Computed values

Within r²SCAN+rVV10, Eu3TaAs3O in Pnma is found to have a volume of 25.4 Å³ per atom. When it is measured, the volume is 26.89 Å³/atom (diffraction).

baddeleyite-type NbNO was studied in AM05, where its volume equals 10.5 Å³ per atom. Experiment gives it a volume of 10.65 Å³/atom (diffraction).

AlNb(P2O7)2 in P2_1 was studied in r2SCAN, where its volume equals 13.3 Å³ per atom.

Mo2Si in I4/mmm was studied in TPSS, where its volume equals 14.4 Å³ per atom.